DFT-PBEsol predicts that TiVIr2O8 (space group Immm) has a N(E) within ~0.4 eV of EF of 0.424 states/eV per atom, a DOS spin polarization near EF of 17.55 %, a VRH shear modulus G of 98.37 GPa, a Hill Young's modulus EH of 263.1 GPa, a largest local magnetic moment (spin contribution) of 0.426 μ_B and a VRH Poisson's ratio of 0.337. DFT-HSE06 predicts that HgCdBe2S4 (space group I-42m) has a calculated direct band gap of 2.65 eV and a calculated band gap including spin-orbit coupling of 2.64 eV. r²SCAN with HSE06 band edges gives a Zn substitutional on Li in Li2MgSi (space group P-43m, #215) (at (0, 0, 0), Wyckoff 1a) a charge-state transition level (0/1+) referenced to the VBM of 0.48 eV and a donor ionization energy (0/1+) of 0.02 eV. r²SCAN+U+rVV10 gives KIn2CrCl6 (space group P21/c, #14) an electron density-of-states effective mass of 2.3 mₑ, a CB effective density of states at room temperature of 8.7e+19 cm⁻³, an energy of the next same-spin conduction band above the lowest conduction band of 0.00 eV, an exchange splitting between the conduction band minima of the two spin channels of 1.21 eV, a mh of 2.6 mₑ and a DOS effective mass m*_DOS (holes) of 3.6 mₑ. DFT-r2SCAN gives VNi2Ga (space group Fm-3m) a unit-cell edge length a of 5.744 angstrom, a D_calc of 8.345 g/cm³, a mean nearest-neighbor separation of 2.487 angstrom and a mean Ni–neighbor distance (8 nearest neighbors) of 2.487 angstrom. Experiment gives it a = 5.806 Å (diffraction). r²SCAN+rVV10 gives C15H13N3O2S (space group P-1, #2) a formation energy per atom of -0.07 eV/atom. r²SCAN shifted to the HSE06 gap + spin-orbit coupling predicts that Na3BaCa2BiSb2 (space group Amm2, #38) has a calculated offset of the absorption onset above the band gap of 0.51 eV, an energy at which direct absorption first reaches 10 per micrometre of 1.91 eV, a direct absorption coefficient at 589 nm of 18 per μm and an ideal PCE at 0.5 μm absorber thickness (direct transitions only) of 19.6 %. r²SCAN+rVV10 gives C9H12ClN (space group P-1, #2) a 3p orbital population per Cl atom (occupied states) of 5.7 and a band center ε_3p − E_VBM of occupied Cl states of -0.18 eV. DFT-r2SCAN predicts that Sc3Rh4Ga8 (space group Fm-3m, #225) has a Bader partial charge averaged over Sc sites of 1.52 e, a Bader partial charge averaged over Rh sites of -1.22 e and a Bader partial charge averaged over Ga sites of 0.04 e. DFT-r2SCAN gives Rb2TeF8 (space group Imm2, #44) an electron density-of-states effective mass of 1.3 mₑ, a CB effective density of states at room temperature of 3.7e+19 cm⁻³, an E_CB2 − E_CB1 of 4.72 eV, a DOS effective mass m*_DOS (holes) of 18 mₑ, a valence band effective density of states Nv at room temperature of 1.9e+21 cm⁻³ and an energy offset between the first and second valence bands of 0.24 eV. DFT-r2SCAN gives MAX-phase Mn2GaC a D_calc of 7.02 g/cm³, a decomposition energy ΔEd (compound minus competing phases) of -7 meV per atom and a DOS(EF) of 0.39 per eV per atom. In experiments on Mn2GaC (P63/mmc), the density is 6.96 g/cm³ (theoretical density from lattice parameters). DFT-r2SCAN gives Sc6TaO12 (space group R-3) a B of 158 GPa. DFT-r2SCAN gives InSn2Sb (space group R3m, #160) a shear modulus of 24 GPa and a modulus of elasticity of 60 GPa. r²SCAN+rVV10 gives CdZnSn2Sb4 (space group P21) a D_calc of 6.61 g/cm³, a decomposition energy ΔEd (compound minus competing phases) of 114 meV per atom, a cohesive energy Ec of 2.59 eV/atom and a DOS(EF) of 0.21 per eV per atom. DFT-r2SCAN gives Ba3HfSn2O9 (space group P-3m1, #164) a pressure shift rate of the highest-frequency vibrational mode of 7.5 cm-1/GPa, a mode Grüneisen parameter of the highest-frequency phonon of 1.56, a lowest Grüneisen parameter among modes from 50 cm-1 upward of 0.1 and an elastic bulk modulus of 163 GPa. DFT-r2SCAN gives CaAgVO4 (space group P21/m) (remark: elastically unstable) a 46 component of the elastic stiffness tensor in Voigt notation of 1.1 GPa. DFT-r2SCAN gives PbZrO4 (space group P2/c, #13) (temperature: 300) a r2SCAN-BTE phonon thermal conductivity at room temperature, maximised over all directions of 10.80 W/mK, a Tr(κL)/3 of the isotopically pure material at room temperature (BTE, r2SCAN functional) of 9.16 W/mK, a four-phonon scattering fraction for heat-carrying modes at room temperature from the Boltzmann transport equation with r2SCAN of 3.2 %, a phonon MFP at 50% of cumulative κL at room temperature from the Boltzmann transport equation with r2SCAN of 47.2 nm, a lattice contribution to the thermal conductivity along a at room temperature (Boltzmann transport, r2SCAN functional) of 9.80 W/mK and a lattice thermal conductivity along the b axis at room temperature (BTE, r2SCAN) of 7.20 W/mK. r²SCAN+rVV10 gives KCeTe2 (space group R-3m, #166) a formation energy per atom of -1.67 eV/atom. DFT-r2SCAN gives Hf3CoGa3Ge2 (space group P-62m, #189) a resistivity–mean free path product along the worst axis of 22.8 ×10⁻¹⁶ Ω m² and a spin polarisation of the current of -24 %. HSE06 + spin-orbit coupling gives Ag2In2SeS3 (space group C2) a Seebeck coefficient at zero doping and 900 K with 1/τ(E) ∝ DOS(E) of -756 uV/K. DFT-r2SCAN gives LaMg2Rh2 (space group I4/mmm, #139) a spectral width of the indefinite-permittivity range of 0.00 eV and an average interband contribution to Im(ε) in the 800–2500 nm range of 30. DFT-r2SCAN gives ThZn4 (space group I4/mmm, #139) a bulk modulus K of 98 GPa. DFT-r2SCAN gives Nd4HgTe3 (space group Cmmm, #65) a bandwidth of hyperbolic dispersion of 0.00 eV, a chroma in the L*a*b* color space of 12, a L* colour parameter of 66, a CIELAB a* of 1, a CIE b* of 12 and a lowest principal plasma energy of 2.10 eV. HSE06 + spin-orbit coupling predicts that holes in BaAg2SiTe2Se2 (space group C2) has a thermopower at 600 K for a doping level of 1e+18 cm⁻³ of 454 uV/K, a thermopower at 600 K for a doping level of 1e+19 cm⁻³ of 260 uV/K and a thermopower at 600 K for a doping level of 1e+20 cm⁻³ of 99 uV/K.